DFT results

- SnCa2SiP4 (space group #82), constrained to the Cd2SnSiP4 lattice: hybrid DFT (HSE06) computed lowest direct bandgap 2.475 eV
- PtCu2O4 (space group #12): DFT (r2SCAN) computed E_g (with SOC) 0.00 eV
- RhRuSrGe2 (space group #119): DFT (r2SCAN) bare intraband plasma frequency ħω_p 3.73 eV, minimum unscreened plasma energy over polarizations 3.22 eV, lowest-energy plasmon 13.59 eV, opaque-surface solar absorptance α_sol 52 %, T_vis of a 10 nm film 31 %, width of the hyperbolic frequency range 0.00 eV
- SnFeF6 (space group #148): MS0 density of electronic states g(E) within roughly 0.2 eV on either side of the Fermi level 0.638 states/eV per atom, spin polarisation near the Fermi level -99.89 %, largest atomic spin magnetic moment 3.745 Bohr magnetons
- BaNiSe2O8 (space group #148), T/K = 600: r2SCAN+U median mean free path of heat carriers 6.0 nm, median group velocity v_g of the heat carriers 2.1 km s⁻¹, median lifetime of heat-carrying phonons 2.2 ps
- HgZn6Se7 (space group R3m): hybrid DFT (HSE06) formation enthalpy -0.78 eV per atom
- VSbS3 (space group #62): r2SCAN+rVV10 computed bandgap energy 0.56 eV
- tetragonal CuInTe2(001)/cubic InAs(100) stack, fit 2: r2SCAN+rVV10 (remark: not checked against measurements) valence band offset E_v(CuInTe2) − E_v(InAs) 0.77 eV, conduction band offset E_c(CuInTe2) − E_c(InAs) 1.03 eV
- C6H6S6 (space group #14), [010] axis strained uniaxially by +1.6%: r2SCAN+D3(BJ) volume per atom 13.3 A^3/atom [experiment: unstrained C6H6S6 (P21/c): volume = 14.51 Å³/atom (293 K, diffraction)]
- Ge2Te3 (space group #162): DFT (r2SCAN) (remark: doubtful: it includes the strain energy of another functional's geometry) formation enthalpy -0.03 eV per atom
- In2TeSe4 (space group I4/m), electrons: HSE06 with spin–orbit coupling (PF/τ)_max (300 K) 7.5 ×10¹⁰ W/(m K² s), (PF/τ)_max (600 K) 24 ×10¹⁰ W/(m K² s), (PF/τ)_max (900 K) 44 ×10¹⁰ W/(m K² s)
- PbIn3Ni4Zr4Li3 (space group #160), temperature: 300, bands: hse06, carriers: electrons, doping: 19: AMSET without the carriers' screening of phonons (r2SCAN's bands fitted to HSE06's, with spin-orbit coupling) μ_e (AMSET, 300 K) 119 cm²/(V s), μ_e (AMSET, 300 K, second-best axis) 137 cm²/(V s), relative contribution of polar optical phonons to electron scattering in the pure crystal at 300 K 96 %, 1/τ_POP (electrons, pure crystal, 300 K) 18.4 per ps, μ_e (n = 10¹⁹ cm⁻³, 300 K, AMSET) 80 cm²/(V s), electrical conductivity σ calculated with AMSET for 10¹⁹ cm⁻³ electron doping at 300 K 128 S/cm